Crystal & Symmetry & System & experiment & Theory & Remark & Result \\
\hline
Cl9 In7 & Pa-3 & - & - & r²SCAN+rVV10 & - & hull distance 0.0 meV per atom; cohesive energy 3.03 eV/atom; mass per unit volume 4.26 g/cm^3 \\
Cu4 Ga1 Sn1 & P-6m2 & - & - & the RPA on formation and cohesion (on r²SCAN's orbitals) & from white Sn & formation energy E_f at the RPA level 0.009 eV/atom \\
Al2 Ba3 Te6 & C2/c & - & - & r²SCAN+rVV10 shifted to the HSE06 gap & - & refractive index at 589 nm for light polarized along c 2.69; real part of the refractive index for E ∥ b at 589 nm 2.73; refractive index at 589 nm for light polarized along a 2.77 \\
K4InBr5 & I4/m & - & - & PBEsol & - & heat of formation -1.6 eV/atom \\
C11H10ClCuN3O2 & P-1 & - & - & HSE06 & - & calculated Eg (direct) 3.03 eV \\
Fe1 Ni1 Pt2 & P4/mmm & (001) in-plane biaxial strain of -0.5% & - & HSE03 & - & min. optical phonon freq. at Γ (imag. as negative) 103.8 cm⁻¹ \\
Hf5 Mg1 & P-62m & - & - & r²SCAN & - & unscreened Drude ħω_p 2.36 eV; minimum unscreened ħω_p over polarizations 2.11 eV; energy of the lowest plasmon mode 15.19 eV; plasmonic figure of merit −ε′/ε″ at 633 nm 0.04; solar absorptivity of the opaque material 42 %; visible light transmission (VLT) through a 10 nm film 22 % \\
Ir1 Ni1 Pt1 & P4mm & - & - & r²SCAN & - & single-crystal elastic constant C11 489 GPa; single-crystal elastic constant C12 148 GPa; single-crystal elastic constant C13 198 GPa; single-crystal elastic constant C33 351 GPa; single-crystal elastic constant C44 152 GPa; single-crystal elastic constant C66 116 GPa \\
K1 Pt1 Rb1 Te2 & Imm2 & - & - & SOGGA11 & doubtful & electron band mass 0.53 mₑ \\
Cs2 F6 Pb1 Tl1 & Fm-3m & - & - & r²SCAN+rVV10 & - & mass per unit volume 6.16 g/cm^3; decomposition energy (negative if stable) 74 meV per atom; cohesive energy 3.77 eV/atom; D(EF) 0.26 per eV per atom \\
sodium carbide (NaC) & P-62m & - & NaC (I41/acd): volume = 18.29 Å³/atom (diffraction) & r²SCAN & - & atomic volume 16 Å³ per atom \\
ReAlGe & I4mm & at 600 K & - & r²SCAN & - & a-axis κph within one 100 nm crystallite 7.5 W/mK; phonon thermal conductivity in the b direction inside one 100 nm grain 7.5 W/mK; single-grain lattice thermal conductivity κl (c axis, 100 nm grain) 6.4 W/mK \\
Cs2 Nb2 O7 Ra1 & C2/m & - & - & r²SCAN & - & EFG tensor eigenvalue Vzz for Cs 5.43 ×10²¹ V/m²; EFG asymmetry (Cs) 0.03; absolute value of eQV_zz/h at the cesium nucleus 0.450 MHz; Cs NQR frequency ν_NQR (highest line) 0.097 MHz; EFG tensor eigenvalue Vzz for Ra 4.62 ×10²¹ V/m²; EFG asymmetry (Ra) 0.02 \\
Pd1 Ti1 Zn2 & F-43m & - & - & PET-MAD-S 1.6 (machine-learned potential) & - & bulk modulus 133 GPa \\
Ba4 O1 P2 & Cmce & (001) in-plane biaxial strain of +1%, no out-of-plane cell relaxation & - & r²SCAN & - & min. optical phonon freq. at Γ (imag. as negative) -35.42 cm⁻¹ \\
HgBr2 & Cmc21 & at 4.5 GPa & HgBr2 (Cmc21) at ambient pressure: band gap = 3.6 eV & rev-vdW-DF2 & - & calculated minimum direct energy gap 1.342 eV \\